composition & method & unit-cell volume [Å³] \\
\hline
CeO2 (fluorite, Fm-3m, 12 atoms per cell, powder X-ray diffraction) & experiment & 158.1 \\
BiClO (P4/nmm, 6 atoms per cell, diffraction) & experiment & 111.1 \\
NaSr3IrO6 (R-3c, hexagonal axes, 66 atoms per cell, diffraction) & experiment & 929.2 \\
GdNiIn (Fe2P type, P-62m, Z = 3) & experiment & 185.7 \\